Values from experiment

## V2MgO4 (spinel structure, Fd-3m, 56 atoms per cell)
Experimental results
unit cell volume: 590.6 Å³

## UInNi4 (UNi5 type, F-43m, Z = 4)
Experimental results
unit cell volume: 327.1 Å³

## CeRu2Si2 (body-centred tetragonal ThCr2Si2 type, I4/mmm, 10 atoms per cell, diffraction)
Experimental results
unit cell volume: 172.6 Å³

## KZr2(PO4)3 (kosnarite, R-3c, hexagonal axes, Z = 6, single crystal)
Experimental results
unit cell volume: 1560 Å³

## Ce5Ge2Rh (Pnma, 32 atoms per cell, diffraction)
Experimental results
unit cell volume: 880.3 Å³

## MgF2 (P42/mnm, 6 atoms per cell, diffraction)
Experimental results
unit cell volume: 65.28 Å³

## Na4Zr2(SiO4)3 (rhombohedral, R-3c, hexagonal axes, Z = 6, single crystal, X-ray diffraction)
Experimental results
unit cell volume: 1621 Å³

## NpPt3 (P63/mmc, Z = 4, X-ray powder diffractometry)
Experimental results
unit cell volume: 281.1 Å³

## GdClO (P4/nmm, 6 atoms per cell, powder X-ray diffraction)
Experimental results
unit cell volume: 103.1 Å³

## Ba2Nd2Co4O11 (Pmmm, Z = 1, diffraction)
Experimental results
unit cell volume: 231.1 Å³

## Mo2GaC (P63/mmc, Z = 2, powder)
Experimental results
unit cell volume: 103.4 Å³

## LaAlSi2 (P-3m1, 8 atoms per cell, diffraction)
Experimental results
unit cell volume: 174.4 Å³

## Al6(BO3)5F3 (P63/m, Z = 2)
Experimental results
unit cell volume: 518.6 Å³

## MgSiO3 (Pnma, 20 atoms per cell, single crystal, 297 K, single-crystal X-ray diffraction)
Experimental results
unit cell volume: 163.8 Å³

## Zr3Sb (I-4, 32 atoms per cell, polycrystal, powder X-ray diffraction)
Experimental results
unit cell volume: 730.2 Å³

## V5Pb2O12 (P2/c, 38 atoms per cell, diffraction)
Experimental results
unit cell volume: 498.2 Å³

## C8H32N4O16P4 (I-4, Z = 2, diffraction structure refinement)
Experimental results
unit cell volume: 1163 Å³

## ZrFe2 (C15, Fd-3m, 24 atoms per cell)
Experimental results
unit cell volume: 352.6 Å³

## Ba3Al2F12 (Pnnm, Z = 4, diffraction)
Experimental results
unit cell volume: 955.3 Å³

## Cs2PdCl4 (P4/mmm, 7 atoms per cell, X-ray powder diffraction)
Experimental results
unit cell volume: 256.7 Å³

## Fe3O4 (magnetite, Fd-3m, Z = 8)
Experimental results
unit cell volume: 590.8 Å³

## CuWO4 (P-1, 12 atoms per cell, diffraction)
Experimental results
unit cell volume: 133.2 Å³

## C10H10Br8N2Sn (P-1, 31 atoms per cell, 293 K, diffraction)
Experimental results
unit cell volume: 516.4 Å³

## BaHCl (PbFCl type, P4/nmm, 6 atoms per cell)
Experimental results
unit cell volume: 139.1 Å³

## C11H9Cl2O2 (C2/m, 96 atoms per cell, 100 K, diffraction)
Experimental results
unit cell volume: 1027 Å³

## RbLi2Ga2B3O9 (P2/c, 34 atoms per cell, 296 K, diffraction)
Experimental results
unit cell volume: 397.4 Å³

## K5SnSb3 (P21/c, 36 atoms per cell, diffraction)
Experimental results
unit cell volume: 1353 Å³

## InCl (β (yellow, cubic), P213, Z = 32)
Experimental results
unit cell volume: 1894 Å³

## DyAsO4 (I41/amd, 24 atoms per cell, diffraction)
Experimental results
unit cell volume: 314.5 Å³

## Mn3Nb6O11 (P-3m1, Z = 1, single crystal, single-crystal X-ray diffraction)
Experimental results
unit cell volume: 244.2 Å³

## ZrAs (α, TiAs type, P63/mmc, Z = 4, 298 K)
Experimental results
unit cell volume: 161.2 Å³

## C10H10Cl2HgN6O2 (P-1, Z = 1, 298 K, diffraction)
Experimental results
unit cell volume: 357.7 Å³